tetragonal LiGeBO4 (No. 82), point defect v_Ge by r²SCAN with HSE06 band edges => unpaired electrons (charge +4) 2, unpaired electrons (charge +3) 1, unpaired electrons (charge +2) 2, unpaired electrons (charge +1) 1, unpaired electrons (charge 0) 0.00, unpaired electrons (charge -3) 1
Mg7B (R-3m) by r2SCAN meta-GGA => energy of formation 0.0 eV/atom
orthorhombic Pd3Cu4Au4 (No. 71) by r2SCAN meta-GGA => calculated band gap with spin-orbit coupling 0.00 eV
B1 MgTe by HSE06 hybrid DFT => calculated least direct gap 3.10 eV, calculated band gap with spin-orbit coupling 0.78 eV, calculated least direct gap with spin-orbit coupling 2.84 eV; vs measured: MgTe (F-43m): band gap 3.67 eV (2 K); MgTe (phase not stated): band gap 3.5 eV (approximate)
monoclinic RhAu2In2Bi2 (No. 12) by r2SCAN meta-GGA => electrons per atom (filled shells, In 5p) 1.8, band centre from the Fermi level (filled shells, In 5p) -3.37 eV, electrons per atom (filled shells, Bi 6s) 1.8, band centre from the Fermi level (filled shells, Bi 6s) -10.94 eV, electrons per atom (filled shells, Bi 6p) 3.2, band centre from the Fermi level (filled shells, Bi 6p) -2.92 eV
CsLaMgTe3 (Cmcm) by r²SCAN+rVV10 shifted to the HSE06 gap => calculated onset above band gap 0.16 eV, onset of direct absorption at 10 per μm 3.08 eV, direct absorption at 589 nm 0.00 per μm, efficiency of an ideal solar cell 0.5 μm thick by direct absorption 8.6 %
rhombohedral Na2LaTlI6 (No. 146), at 2 GPa by DD-RSH-CAM => calculated smallest direct gap 4.544 eV
monoclinic Sc2VNiO6 (No. 14) by r2SCAN meta-GGA => net moment 0.3 μB/atom
monoclinic ordered Mg0.2Zn0.8O (No. 4) by r2SCAN meta-GGA => net moment 0.0 μB/atom
monoclinic EuNiGe (No. 14) by r2SCAN meta-GGA => energy of formation -0.6 eV/atom
trigonal TlAcUO6 (No. 163) by r2SCAN meta-GGA => electrons per atom (filled shells, O 2p) 4.7, band centre from the valence band top (filled shells, O 2p) -1.73 eV
tetragonal YMg4Rh5 (No. 123) by r2SCAN meta-GGA => volume 16 Å³/atom
Sc3Ni4Sn2 (P-3m1) by r2SCAN meta-GGA => shear modulus 46.1 GPa, Young's modulus 122 GPa, Poisson ratio 0.33, density 7.12 g/cm³, hydrostatic bulk modulus 118 GPa, universal anisotropy index 0.88
orthorhombic TcBr3 (No. 59) by r²SCAN+rVV10 => density 5.14 g/cm³, energy above competing phases 31 meV/atom, cohesive energy 3.27 eV/atom
Mn2CdHgS3Se (Pm), on the lattice of Zn2CdHgS3Se by DFT (PBEsol) (remark: without LO-TO splitting) => top optical phonon 315 cm-1
ScInAl2N4 (P2/m) by DFT (PBEsol) => lowest optical phonon at the zone centre (negative if imaginary) 153.4 cm⁻¹, mean electronic relative permittivity 7.580, long-wavelength refractive index (mean over directions) 2.753
SrSnO3 (P21/c) by r2SCAN meta-GGA => energy above hull 76 meV/atom, cohesive energy 5.12 eV/atom, density 6.05 g/cm³, formation energy with spin-orbit coupling -2.401 eV/atom; vs measured: SrSnO3 (orthorhombic, Pnma): density 6.56 g/cm³ (powder, X-ray density)
Ga4NP2As (Pmm2) by r2SCAN meta-GGA => volume 18 Å³/atom
tetragonal Zr2CoPdCu2In2 (No. 115) by r2SCAN meta-GGA => electrons per atom (filled shells, Zr 4d) 3.2, band centre from the Fermi level (filled shells, Zr 4d) -2.39 eV, electrons per atom (filled shells, Co 3d) 7.7, band centre from the Fermi level (filled shells, Co 3d) -2.40 eV, electrons per atom (filled shells, Pd 4d) 9.3, band centre from the Fermi level (filled shells, Pd 4d) -3.56 eV
monoclinic BaAsSe3 (No. 14), point defect Br_Se, crystallographic site 4e, x/a = 0.13, y/b = 0.19, z/c = 0.95 by r²SCAN+rVV10 with HSE06 band edges (remark: further charges may be stable) => transition level above valence band (+1/-1) 1.18 eV, transition level below conduction band (+1/-1) 1.23 eV
BaIn2P2 (P63/mmc) by r²SCAN+rVV10 => mean Bader basin volume (Ba) 26.5 Å³, mean Bader basin volume (In) 25.7 Å³, mean Bader basin volume (P) 30.4 Å³
2H-AgFeO2, evaluated at temperature T = 300 K by r²SCAN+U => lattice thermal conductivity (a) 18 W/(m K), lattice thermal conductivity (b) 18 W/(m K), lattice thermal conductivity (c) 27 W/(m K)
2H-NbSe2 (0001) surface by r²SCAN+rVV10 => work function 5.6 eV; vs measured: NbSe2 (P63/mmc): work function 5.9 eV
orthorhombic La3Gd5O12 (No. 24) by r2SCAN meta-GGA => gap slope with pressure 16.3 meV/GPa, calculated gap slope with log volume -2.18 eV, calculated least direct gap slope with log volume -2.44 eV, log moment slope with log volume 0.02, hydrostatic bulk modulus 134 GPa